Calculated properties

Na3Cd2ZrO6 [C2/m]; DFT-HSE06; calculated direct band gap: 0.30 eV
GaSnF5 [C2/c]; DFT-HSE06; calculated direct band gap: 4.97 eV; calculated band gap with SOC: 4.93 eV; calculated direct gap E_g,dir with spin-orbit coupling included: 4.94 eV
LiTlCl4 [C2/m]; r²SCAN+rVV10; calculated direct band gap: 2.44 eV; calculated band gap with SOC: 2.45 eV
Na3Ca4(PO4)3(TeO3) [P63]; DFT-HSE06; calculated direct band gap: 6.26 eV; calculated band gap with SOC: 6.24 eV; calculated direct gap E_g,dir with spin-orbit coupling included: 6.24 eV
KNpI6 [C2/m]; r²SCAN+rVV10; calculated direct band gap: 0.43 eV; calculated band gap with SOC: 0.31 eV
Ba3TaO6 [C2/m]; DFT-HSE06; calculated direct band gap: 0.37 eV
Ba2As2S5 [Pca21]; DFT-HSE06; calculated direct band gap: 2.01 eV; calculated band gap with SOC: 2.01 eV; vs experiment: band gap = 2.02 eV (powder, diffuse reflectance)
Cs2SnSb2S6 [P-3]; DFT-HSE06; calculated direct band gap: 2.14 eV; calculated band gap with SOC: 1.99 eV; calculated direct gap E_g,dir with spin-orbit coupling included: 2.14 eV